formula & symmetry & case & functional & remark & mean atomic volume [Å³ per atom] & experimental value \\
\hline
Rb3Y2ScSe6 & C2/m & - & r2SCAN+rVV10 & - & 29.2 & - \\
Ga₃Rh & Pm3̄m & - & PET-OMat-S (machine-learned potential) & - & 15.4 & Ga3Rh (Cmc21): volume 15.56 Å³/atom (diffraction) \\
rosiaite-type SrSb₂O₆ & - & - & r2SCAN meta-GGA & - & 14.6 & volume 14.35 Å³/atom (294 K, diffraction) \\
Ba₃B₂Te₆ & R3̄c & - & r2SCAN meta-GGA & - & 37.5 & - \\
ZnInTlSiTe₄ & I222 & - & DFT (PBEsol) & - & 28.6 & - \\
Ir₂TaV₅ & P4̄m2 & - & r2SCAN meta-GGA & - & 14.1 & - \\
TiAg2Al & Fm-3m & - & DFT-LDA & - & 15.6 & - \\
PbCa₃ & Pm3̄m & - & r2SCAN meta-GGA & - & 32.0 & - \\
TbOBr & R3̄m & - & rev-vdW-DF2 & - & 21.1 & - \\
HgCu₂CaBa₂O₆ (Hg1212) & - & - & r2SCAN meta-GGA & - & 15.9 & - \\
MoTi₄ & I4/m & +0.5% uniaxial deformation along [100] & r2SCAN meta-GGA & - & 16.8 & - \\
Co₄HfYb & F4̄3m & - & r2SCAN meta-GGA & - & 14.1 & - \\
BaSrSc4O8 & F-43m & - & SevenNet-0 (machine-learned potential) & - & 15.1 & - \\
K₂TeF₆ & P4₂/mnm & - & r2SCAN meta-GGA & - & 20.1 & - \\
orthorhombic SnS & Pnma & biaxially strained by -2.4% in the (010) plane & r2SCAN meta-GGA & - & 24.6 & unstrained SnS (Pnma): volume 24.31 Å³/atom (diffraction) \\
Cu2MnTe4 & Imma & - & r2SCAN meta-GGA & - & 24.7 & - \\
AlRu₃Ti₄ & Pmmm & - & PET-OMat-S (machine-learned potential) & - & 14.9 & - \\
PuTl₂Cl₆ & P2₁/c & - & r2SCAN+U & - & 32.4 & - \\
Zn₃Pd₂Sc & P6/mmm & - & r2SCAN meta-GGA & - & 16.0 & - \\
SnPdTe₄ & C2/m & - & r2SCAN+D3(BJ) & - & 28.5 & - \\
Zn₃TiZr₂ & P4/mmm & - & SevenNet-l3i5 (machine-learned potential) & doubtful: it relaxed to a cell whose proportions differ from the given one's by over 8% & 17.7 & - \\
ZnSrPBr & R3̄m & - & r2SCAN+rVV10 & - & 25.6 & - \\
CoMoNb₂ & P4/mmm & +2.4% uniaxial deformation along [001] & SevenNet-l3i5 (machine-learned potential) & - & 16.1 & - \\
K3PmHo2S6 & C2/m & - & r2SCAN+rVV10 & - & 25.8 & - \\
InAgS₂ & R3̄m & under 8 GPa pressure & r2SCAN meta-GGA & - & 18.3 & InAgS2 (R-3m) at ambient pressure: volume 19.76 Å³/atom (diffraction) \\
RbBaTaO4 & P21/m & - & r2SCAN+rVV10 & - & 25.1 & - \\
C11H16N4O & P-1 & - & r2SCAN+rVV10 & - & 8.1 & - \\
AlGaO₂ & R3̄m & +2.4% uniaxial deformation along [11̄00] & DFT (PBEsol) & - & 10.5 & - \\
Al₂Mg₄La & P4₂/mnm & - & r2SCAN meta-GGA & - & 23.7 & - \\
high-temperature BaSiO₃ & - & biaxially strained by -2.4% in the (001) plane & r2SCAN meta-GGA & - & 15.7 & - \\
Zn₂PdCa₂ & C2/m & - & HISS & - & 22.6 & - \\
SnPb₃Te₄ & Cmmm & - & r2SCANh & - & 34.1 & - \\